Simulation summary

Ba2Bi2O5 (P21/c) / r2SCAN / magnetization M: 0.0 μ_B/atom
YFeNi4 (Cmmm) / PBEsol / E_f: -0.3 eV atom⁻¹
Na2TcO4 (Fd-3m) / r2SCAN / theoretical density: 3.73 g/cm³ / decomposition energy ΔEd (compound minus competing phases): -4 meV/atom / E_coh: 4.61 eV atom⁻¹ / total density of states (TDOS) at EF: 0.39 per eV per atom
RbAu3Se2 (P-3m1) / HSE06, on the structure from r2SCAN+rVV10 / high-frequency dielectric constant (HSE06): 6.07
K4BeSb2 (R-3m) / r2SCAN+rVV10, at 300 K with vibrations / phonon-corrected volume V at 300 K from the r2SCAN meta-GGA: 40.66 A^3/atom
BAl2P2As (I-4m2) / PET-OMat-S+D3(BJ) (machine-learned potential) / average volume per atom: 18 A^3/atom
Y2Sc2InN5 (I4/mmm), substitutional C on the N site (C_N) (next to 5 Sc and 1 Y), with 10% carbon / WC (remark: doubtful) / total magnetization of the cell: 0.354 μ_B / largest atomic spin magnetic moment: 0.193 μ_B
CuAu-ordered GaAlN2 (P-4m2), +1.6% biaxial strain in the (001) plane / PBEsol / vL (polycrystal): 8.406 km s⁻¹ / aggregate shear-wave velocity VS: 4.852 km s⁻¹ / θD from elastic constants: 719.7 K
Ba2PCl (R-3m) / PBEsol / lowest optical-branch frequency at the BZ center (negative for an imaginary mode): 74.76 cm^-1 / mean phonon thermal conductivity κph at a temperature of 300 K: 1.932 W/m·K / κL (⊥ c, 300 K): 2.407 W/m·K / c-axis lattice thermal conductivity at 300 K: 0.980 W/m·K / average κL at 300 K (isotopically pure): 1.941 W/m·K
Zr2MoTc3 (R-3m) / PBEsol / average volume per atom: 17 A^3/atom
Sc3Mg (Pm-3m) / r2SCAN / average volume per atom: 24 A^3/atom
Sr2Mn2O5 (Pbam) / r2SCAN+U / magnetization M: 0.0 μ_B/atom
MgBi, (11-20) film, ~9 Å thick / PBE / calculated E_gap: 0.0 eV
L12 TiPd3 (Pm-3m) / r2SCAN / lowest optical-branch frequency at the BZ center (negative for an imaginary mode): 138.8 cm^-1
ordered W0.5Mo0.5Te2 (C2/m), sheet, 2L / optB88-vdW / cleavage energy: 0.4 J/m^2
TiAgCuAl (P4mm) / PBEsol / lowest optical-branch frequency at the BZ center (negative for an imaginary mode): 123.0 cm^-1 / basal-plane ρe-ph at 300 K: 15.37 micro-ohm cm / phonon-induced electrical resistivity in the c direction at 300 K: 22.30 micro-ohm cm / λe-ph: 0.347 / electron mean free path (EMFP) at 300 K: 6.485 nm
KGa2I2Br5 (P1) / r2SCAN+rVV10 / magnetization M: 0.0 μ_B/atom
BiSbSe2Te, sheet, two monolayers stacked with a 180° twist, selenium above antimony / revPBE+D3(BJ) / adhesion energy between the two layers: 0.581 J/m^2
hexagonal dilithium peroxide (P63/mmc), under biaxial strain of +1.5% in the (11-20) plane / PET-OMat-S (machine-learned potential) / average volume per atom: 8 A^3/atom [observed: unstrained LiO (P63/mmc): volume = 8.47 Å³/atom (diffraction)]
lead bismuth oxybromide (010) (Cmcm) / r2SCAN+rVV10 / surface semilocal ionization energy: 6.66 eV / semilocal electron affinity χ = E_vac − EC: 4.41 eV
V2O3F (Imma) / HSE06 / electronic band gap at the HSE06 level: 1.85 eV
zinc-blende BeSe (F-43m), at 10 GPa / PBEsol (remark: without LO-TO splitting) / top zone-centre optical mode: 586 cm^-1 [observed: BeSe (F-43m): highest zone-centre phonon = 501 cm⁻¹ (film, Raman scattering)]
RbNbMoO6 (Cc) / r2SCAN, of the electrons alone, at long wavelengths / refraction index: 2.099 / linear birefringence: 0.125
lead(II) hexacyanoferrate(II) (P-3) / HSE06 / calculated E_gap: 4.8 eV